Calculated properties

At the r²SCAN level, SrIn3Sn in Cmcm, No. 63 shows a unscreened plasma energy of free electrons of 5.00 eV, a least unscreened plasma energy over polarisations of 2.41 eV, a lowest plasmon of 11.03 eV, a sunlight absorbed by an opaque piece of 36 %, a daylight through a 10 nm film of 15 % and a width of hyperbolic range of 0.19 eV.
At the r²SCAN level, CrP in P-6m2, No. 187 shows a volume of 12.1 Å³ per atom. As measured, CrP (Pnma) has a volume of 12.47 Å³/atom (diffraction).
At the r²SCAN level, Ca5PdAu4 in P4/mmm, No. 123 shows a nearest neighbours (Ca–Pd) of 3.06 Å and a nearest neighbours (Ca–Au) of 3.10 Å.
At the r²SCAN level, Mg2TiIr5B2(100) surface in P4/mbm, No. 127 (top layer Mg, then Ir) shows a work function of 4.51 eV.
At the r²SCAN+rVV10 level, F-43m AlP(110) on I-42d CuInS2(110), fit 2 shows a work of separation of 0.80 J/m², a shortest distance across of 2.17 Å and an interface dipole of 0.01 eV.
At the DFT-LDA level, CuInSiTe4 in I-4, No. 82 shows a lowest optical phonon at the zone centre (negative if imaginary) of 53.81 cm⁻¹.
According to r²SCAN+D3(BJ), SOBr2 in P2_1/m, No. 11 has a lowest optical phonon at the zone centre (negative if imaginary) of 30.30 cm⁻¹.
At the r²SCAN level, NbFe2Pt in P4/mmm, No. 123 shows a site moments (Nb) of -0.86 μB, a site moments (Fe) of 2.22 μB and a site moments (Pt) of -0.07 μB.